First-principles data

r2SCAN+rVV10 run on rock-salt thallium bromide (TlBr) finished: phonon entropy at 50 K = 39.6 J/(mol K), phonon entropy at 100 K = 70.0 J/(mol K), phonon entropy at 200 K = 103.4 J/(mol K), phonon entropy at 298 K = 123.2 J/(mol K), phonon entropy at 600 K = 157.8 J/(mol K), phonon entropy at 1000 K = 183.4 J/(mol K); vs expt.: TlBr (Pm-3m): standard entropy 120.5 J/(mol K) (298.15 K, evaluated compilation)
r2SCAN+U run on MnSnTeO6 (space group P321) finished: phonon entropy at 50 K = 8.1 J/(mol K), phonon entropy at 100 K = 36.0 J/(mol K), phonon entropy at 200 K = 101.7 J/(mol K), phonon entropy at 298 K = 160.2 J/(mol K), phonon entropy at 600 K = 292.5 J/(mol K), phonon entropy at 1000 K = 401.4 J/(mol K)
r²SCAN run on V4Al23 (space group P63/mmc) finished: phonon entropy at 50 K = 19 J/(mol K), phonon entropy at 100 K = 127 J/(mol K), phonon entropy at 200 K = 405 J/(mol K), phonon entropy at 298 K = 626 J/(mol K), phonon entropy at 600 K = 1066 J/(mol K), phonon entropy at 1000 K = 1404 J/(mol K)
r2SCAN+rVV10 run on CuAlGeTe₄ (space group I4̄, No. 82) finished: phonon entropy at 50 K = 46.9 J/(mol K), phonon entropy at 100 K = 114.8 J/(mol K), phonon entropy at 200 K = 212.8 J/(mol K), phonon entropy at 298 K = 277.2 J/(mol K), phonon entropy at 600 K = 396.2 J/(mol K), phonon entropy at 1000 K = 484.4 J/(mol K)
r²SCAN run on V3SiC (space group Cmcm) finished: phonon entropy at 50 K = 2.0 J/(mol K), phonon entropy at 100 K = 15.5 J/(mol K), phonon entropy at 200 K = 54.0 J/(mol K), phonon entropy at 298 K = 88.5 J/(mol K), phonon entropy at 600 K = 164.0 J/(mol K), phonon entropy at 1000 K = 225.0 J/(mol K)
r2SCAN+rVV10 run on FeOCl-type titanium nitride iodide (TiNI) finished: phonon entropy at 50 K = 11.4 J/(mol K), phonon entropy at 100 K = 28.8 J/(mol K), phonon entropy at 200 K = 58.5 J/(mol K), phonon entropy at 298 K = 81.3 J/(mol K), phonon entropy at 600 K = 128.1 J/(mol K), phonon entropy at 1000 K = 165.0 J/(mol K)
r²SCAN run on LaTa₃O₉ (space group Pnma, No. 62) finished: phonon entropy at 50 K = 20 J/(mol K), phonon entropy at 100 K = 68 J/(mol K), phonon entropy at 200 K = 170 J/(mol K), phonon entropy at 298 K = 259 J/(mol K), phonon entropy at 600 K = 452 J/(mol K), phonon entropy at 1000 K = 610 J/(mol K)
r²SCAN run on Sr₂PtN₂ (space group I4/mmm, No. 139) finished: phonon entropy at 50 K = 16.5 J/(mol K), phonon entropy at 100 K = 52.5 J/(mol K), phonon entropy at 200 K = 110.5 J/(mol K), phonon entropy at 298 K = 151.5 J/(mol K), phonon entropy at 600 K = 231.5 J/(mol K), phonon entropy at 1000 K = 293.5 J/(mol K)
r2SCAN+U run on FePO₄·H₂O (space group C2/c, No. 15) finished: phonon entropy at 50 K = 5.4 J/(mol K), phonon entropy at 100 K = 25.2 J/(mol K), phonon entropy at 200 K = 73.8 J/(mol K), phonon entropy at 298 K = 117.0 J/(mol K), phonon entropy at 600 K = 221.4 J/(mol K), phonon entropy at 1000 K = 316.8 J/(mol K)
r²SCAN run on CaRh₂P₂ (space group I4/mmm, No. 139) finished: phonon entropy at 50 K = 8.0 J/(mol K), phonon entropy at 100 K = 36.5 J/(mol K), phonon entropy at 200 K = 94.5 J/(mol K), phonon entropy at 298 K = 137.5 J/(mol K), phonon entropy at 600 K = 220.5 J/(mol K), phonon entropy at 1000 K = 283.0 J/(mol K)
r²SCAN run on Ba₂Y₂O₅ (space group C2/m, No. 12) finished: phonon entropy at 50 K = 19.8 J/(mol K), phonon entropy at 100 K = 67.5 J/(mol K), phonon entropy at 200 K = 161.1 J/(mol K), phonon entropy at 298 K = 234.0 J/(mol K), phonon entropy at 600 K = 378.9 J/(mol K), phonon entropy at 1000 K = 490.5 J/(mol K)
r2SCAN+rVV10 run on Ge₂TeSe (space group R3m, No. 160) finished: phonon entropy at 50 K = 28.4 J/(mol K), phonon entropy at 100 K = 71.2 J/(mol K), phonon entropy at 200 K = 131.2 J/(mol K), phonon entropy at 298 K = 169.2 J/(mol K), phonon entropy at 600 K = 237.6 J/(mol K), phonon entropy at 1000 K = 288.4 J/(mol K)